Task: estimate the r²SCAN+rVV10 result for InAlSnF$_{6}$ (space group Cm, monoclinic).
Answer: B$_{0}$ 27 GPa

Q: What does HSE give for a (110) slab of Mn$_{2}$GaGe (space group I4mm, tetragonal) (slab thickness = 3.8 Å)?
A: The calculated bandgap energy is 0.00 eV.

Q: What does r²SCAN give for Sc$_{3}$NiAl$_{5}$ (space group P$\bar{6}$2m, hexagonal)?
A: The Sc-site V$_{zz}$ is -1.78 ×10²¹ V/m², the η$_{Q}$(Sc) is 0.33, the magnitude of the Sc quadrupole coupling constant is 9.45 MHz, the highest-frequency Sc NQR line is 2.00 MHz, the Ni-site V$_{zz}$ is 0.21 ×10²¹ V/m² and the η$_{Q}$(Ni) is 0.00.

Q: What does r²SCAN+rVV10 give for C$_{2}$H$_{6}$OS (space group P2$_{1}$/c, monoclinic)?
A: The magnitude of the S quadrupole coupling constant is 32.9 MHz and the highest-frequency S NQR line is 16.7 MHz.

Task: estimate the r²SCAN+U result for Ca$_{3}$InV$_{4}$(PO$_{4}$)$_{8}$ (space group Cm, monoclinic) (remark: the magnetic order is undecided).
Answer: net magnetization 0.10 μB/atom

Q: What does HSE give for K$_{La}$ in KLaS$_{2}$ (potassium lanthanum sulfide) (space group R$\bar{3}$m, rhombohedral)?
A: The trap level E$_{t}$ − E$_{v}$ (0/2-) is 0.91 eV and the trap depth E$_{c}$ − E$_{t}$ (0/2-) is 2.58 eV.

Q: What does r²SCAN give for Ba$_{3}$SrRu$_{2}$O$_{9}$ (space group P$\bar{3}$m1, trigonal) (for T = 300 K)?
A: The ω at 50% κ$_{ph}$ accumulation is 56 cm⁻¹ and the ω at 90% κ$_{ph}$ accumulation is 256 cm⁻¹.

Q: What does r²SCAN give for YSnSi (space group Cmcm, orthorhombic)?
A: The plasma energy is 5.23 eV, the root-mean-square Fermi velocity is 7.78 ×10⁵ m/s, the interconnect figure of merit ρλ is 15.3 ×10⁻¹⁶ Ω m², the minimum plasma energy ħω_p is 3.20 eV, the plasma frequency along the direction where it is highest is 6.62 eV and the ρλ product along the best axis is 10.2 ×10⁻¹⁶ Ω m².

Task: estimate the r²SCAN+rVV10 result for CsCuTeS$_{3}$ (space group C2/m, monoclinic).
Answer: net magnetization 0.00 μB/atom

Q: What does HSE give for C$_{O}$–F$_{O}$ in bixbyite diindium trioxide (space group Ia$\bar{3}$, cubic)?
A: The metastable trap level E$_{t}$ − E$_{v}$ (+/0) is 2.56 eV, the metastable trap depth E$_{c}$ − E$_{t}$ (+/0) is 0.04 eV, the metastable trap level E$_{t}$ − E$_{v}$ (0/-) is 2.49 eV and the metastable trap depth E$_{c}$ − E$_{t}$ (0/-) is 0.11 eV.

Task: estimate the r²SCAN+U result for CuIrTeO6 (space group C2/c).
Answer: Cu-site V$_{zz}$ -19.7 ×10²¹ V/m², η$_{Q}$(Cu) 0.52, magnitude of the Cu quadrupole coupling constant 105 MHz, highest-frequency Cu NQR line 54.6 MHz, Te-site V$_{zz}$ 8.04 ×10²¹ V/m² and η$_{Q}$(Te) 0.59

Task: estimate the SevenNet-0 (machine-learned potential) result for Sc$_{3}$O (space group R$\bar{3}$c, rhombohedral).
Answer: minimum optical phonon frequency ω$_{min}$ at the Γ point (imaginary modes negative) 69.97 cm⁻¹

Q: What does r²SCANh give for Mg12BeS13 (space group R3)?
A: The E$_{f}$ is -1.62 eV/atom.

Task: estimate the r²SCAN+rVV10 result for Tl2BrF3 (space group C2/m).
Answer: E$_{hull}$ 7 meV atom⁻¹, cohesion energy 3.19 eV/atom, calculated density 7.02 g/cm^3 and formation energy with SOC -1.663 eV/atom

Q: What does r²SCAN give for Ti6MoFe5 (space group Cmmm)?
A: The electron occupation of the 3d subshell per titanium atom is 2.9, the barycentre of the filled part of the Ti 3d band referenced to the Fermi energy is -1.79 eV, the electron occupation of the 4d subshell per molybdenum atom is 5.6, the barycentre of the filled part of the Mo 4d band referenced to the Fermi energy is -1.77 eV, the electron occupation of the 3d subshell per iron atom is 6.9 and the barycentre of the filled part of the Fe 3d band referenced to the Fermi energy is -1.95 eV.

Task: estimate the r²SCAN result for Cr$_{2}$Pd$_{6}$Cu (space group Fmmm, orthorhombic).
Answer: volume per atom 14.3 A^3/atom

Task: estimate the r²SCAN+U result for BaBi$_{3}$Fe$_{3}$TiO$_{12}$ (space group R3, rhombohedral).
Answer: hole effective mass in the ab plane 6.8 m₀ and hole effective mass along the c axis 23 m₀

Experimentally, BaRh2P2 (I4/mmm) has a Debye temperature of 268 K (polycrystal, calorimetric, T^3 term of the specific heat).
Q: What does r²SCAN give for BaRh2P2 (space group C2/c) (remark: metallic, and in good metals electrons carry most of the heat)?
A: The bulk-to-shear modulus ratio is 2.79, the P-wave velocity V$_{P}$ is 5.09 km s⁻¹, the transverse speed of sound is 2.51 km s⁻¹, the Debye-averaged speed of sound is 2.81 km s⁻¹, the θ$_{Debye}$ is 309 K and the minimum lattice thermal conductivity is 0.77 W/(m K).

Task: estimate the r²SCAN result for inverse Heusler Mn$_{2}$CoSi.
Answer: electron occupation of the 3d subshell per manganese atom 5.9, barycentre of the filled part of the Mn 3d band referenced to the Fermi energy -2.78 eV, electron occupation of the 3d subshell per cobalt atom 7.9, barycentre of the filled part of the Co 3d band referenced to the Fermi energy -2.70 eV, electron occupation of the 3p subshell per silicon atom 3.2 and barycentre of the filled part of the Si 3p band referenced to the Fermi energy -4.90 eV

Measurements on ZnSb2O6 (P42/mnm) find a Debye temperature of 539 K (tetragonal trirutile, ceramic, calorimetric, heat capacity).
Q: What does r²SCAN give for ZnSb$_{2}$O$_{6}$ (zinc antimonate) (space group P4$_{2}$/mnm, tetragonal)?
A: The highest phonon frequency ω$_{max}$ is 795 cm⁻¹, the mean phonon frequency is 390 cm⁻¹, the first-moment Debye temperature is 748 K, the largest frequency gap in the phonon band structure is 25 cm⁻¹, the ZPVE is 72.5 meV atom⁻¹ and the constant-volume specific heat (Cv, 298 K) is 0.407 J/g·K.

When MnSO3(H2O)3 (Pnma) is measured, the density is 2.4 g/cm³ (single crystal).
Task: estimate the r²SCAN+U+rVV10 result for MnSO$_{3}$·3H$_{2}$O (space group P2$_{1}$/c, monoclinic).
Answer: elastic shear modulus 20.6 GPa, modulus of elasticity 54.2 GPa, Poisson coefficient 0.32, calculated density 2.51 g/cm^3, modulus of hydrostatic compression 48.5 GPa and universal anisotropic index 0.16

Task: estimate the r²SCAN result for Eu2BiVO6 (space group Cmc21).
Answer: m$_{e}$* along c 7.3 m₀, electron effective mass along a 16 m₀ and conduction-band effective mass along b 22 m₀

Task: estimate the r²SCAN result for NaCuCdS$_{2}$ (space group P3m1, trigonal).
Answer: VB1–VB2 splitting 0.00 eV

Task: estimate the r²SCAN result for CaPd$_{2}$Sn$_{2}$ (space group P4/nmm, tetragonal).
Answer: DOS(E$_{F}$) (with SOC) 0.44 per eV per atom

Task: estimate the r²SCAN result for TiSb$_{2}$ (titanium diantimonide) (space group C2/m, monoclinic).
Answer: (ρλ)_max (worst transport axis) 24.9 ×10⁻¹⁶ Ω m²

Task: estimate the DD-PBE0 result for the calcium magnesium hafnium oxide CaMgHf2O6 (space group No. 44).
Answer: calculated direct gap E$_{g}$,dir 6.159 eV

Task: estimate the r²SCAN result for MgSbAsO$_{6}$ (space group P$\bar{3}$1c, trigonal).
Answer: centroid of the Mg-projected phonon DOS 260 cm⁻¹, centroid of the Sb-projected phonon DOS 244 cm⁻¹, centroid of the As-projected phonon DOS 319 cm⁻¹ and centroid of the O-projected phonon DOS 507 cm⁻¹

Task: estimate the r²SCAN+U result for CaFeF$_{5}$ (space group P2$_{1}$/c, monoclinic).
Answer: electron occupation of the 3d subshell per iron atom 5.5, barycentre of the filled part of the Fe 3d band referenced to the valence band edge E$_{v}$ -5.11 eV, electron occupation of the 2p subshell per fluorine atom 5.7 and barycentre of the filled part of the F 2p band referenced to the valence band edge E$_{v}$ -2.17 eV

Task: estimate the r²SCAN result for Sr$_{8}$MgPd$_{2}$ (space group C2/m, monoclinic).
Answer: DOS at the Fermi level 0.87 per eV per atom

Task: estimate the r²SCAN+U+rVV10 result for CsNiIrBr6 (space group P312).
Answer: site-resolved magnetic moment (Ni) 1.64 μ_B and site-resolved magnetic moment (Br) 0.04 μ_B

Task: estimate the HSE result for a configurationally random alloy of Ti$_{0.381}$Pt$_{0.619}$Se$_{2}$ (space group P$\bar{3}$m1, trigonal).
Answer: calculated bandgap energy 0.94 eV

Task: estimate the r²SCAN + SOC result for conduction-band electrons in K$_{2}$P$_{2}$S$_{6}$ (space group Immm, orthorhombic).
Answer: Seebeck coefficient S at T = 300 K and doping concentration 1e+18 cm⁻³ -566 μV K⁻¹, Seebeck coefficient S at T = 300 K and doping concentration 1e+19 cm⁻³ -369 μV K⁻¹, Seebeck coefficient S at T = 300 K and doping concentration 1e+20 cm⁻³ -185 μV K⁻¹ and Seebeck coefficient S at T = 300 K and doping concentration 1e+21 cm⁻³ -46 μV K⁻¹